DFT results

compound & symmetry & case & experiment & method & volume [Å³/atom] \\
\hline
MoAl$_{2}$Cu$_{3}$ & C2 & - & - & HISS & 14 \\
rock-salt LaO & Fm-3m & (001)-plane biaxial strain: +3% & - & CHGNet 0.3.0 (machine-learned potential) & 18 \\
LaPtCuSn$_{2}$ & P2$_{1}$/m & - & - & DFT (r2SCAN) & 22 \\
BaGaBi$_{3}$ & Pmn2$_{1}$ & - & - & r²SCAN+rVV10 & 33 \\
Nb$_{2}$W$_{5}$ & R-3m & (0001)-plane biaxial strain: -0.5% & - & r²SCAN+SOC & 16 \\
AgNiInF$_{6}$ & P-31c & - & - & r²SCAN+U & 14 \\
Nb$_{4}$Mn$_{2}$Si$_{5}$ & Ibam & - & - & DFT (r2SCAN) & 14 \\
CrMoO$_{6}$ & P4/mmm & external pressure of 2.5 GPa & - & DFT (LDA) & 12 \\
rhombohedral graphite (C) & - & - & volume 8.74 Å³/atom (diffraction) & r²SCAN+rVV10 & 9 \\
Pb$_{3}$Sn$_{2}$S$_{3}$Se$_{2}$ & I4mm & - & - & DFT (r2SCAN) & 27 \\
Al$_{5}$P$_{4}$As & I-4m2 & [100] axis strained uniaxially by -2.4% & - & DFT (r2SCAN) & 21 \\
ScZrNS & R3m & - & - & DFT (r2SCAN) & 15 \\
Al$_{2}$Te$_{3}$ & Cm & - & - & SevenNet-0 (machine-learned potential) & 33 \\
Sc$_{3}$AgAl$_{3}$Ge$_{2}$ & P-62m & - & - & DFT (r2SCAN) & 18 \\
SnSi$_{2}$O$_{6}$ & C2 & - & - & rigid-ion Morse (force field) & 15 \\
SrIr4Ga2Ge4 & I-42m & - & - & DFT (r2SCAN) & 18 \\
Mo$_{3}$S$_{2}$Se$_{4}$ & Cm & - & - & r²SCAN+D3(BJ) & 20 \\
BaNiAs & Pnma & - & - & r²SCAN+rVV10 & 25 \\
LuPtSi & Pnma & - & - & DFT (r2SCAN) & 18 \\
Pt$_{5}$Al & P4/mmm & - & - & DFT-PBEsol & 15 \\
BaMgCu$_{2}$ & R-3m & - & - & DFT (LDA) & 23 \\
Ag$_{2}$ZrP$_{2}$ & P-3m1 & - & - & hybrid DFT (HSE06) & 18 \\
V$_{4}$MoW$_{3}$ & Fmmm & - & - & hybrid DFT (HSE06) & 14 \\
W$_{2}$IrRu & P4/mmm & - & - & optB88-vdW & 15 \\
LaAuAl5 & P4/mmm & - & - & DFT (r2SCAN) & 20 \\
La2Si3O9 & P-1 & - & - & r²SCAN0 & 15 \\
TiSi2-type RuAl$_{2}$ & - & [010] axis strained uniaxially by +1.2% & - & DFT (r2SCAN) & 14 \\
In$_{3}$Te & R-3m & - & - & r²SCAN+rVV10 & 29 \\
Ga$_{3}$AlAs$_{4}$ & P3m1 & - & - & DFT (LDA) & 22 \\
ZrV$_{2}$N$_{3}$ & P4/nmm & - & - & hybrid DFT (HSE06) & 10 \\
Ta8Al & I4/mmm & - & - & hybrid DFT (HSE06) & 18 \\
AgAuBr$_{2}$F$_{3}$ & P-1 & - & - & DFT (r2SCAN) & 22 \\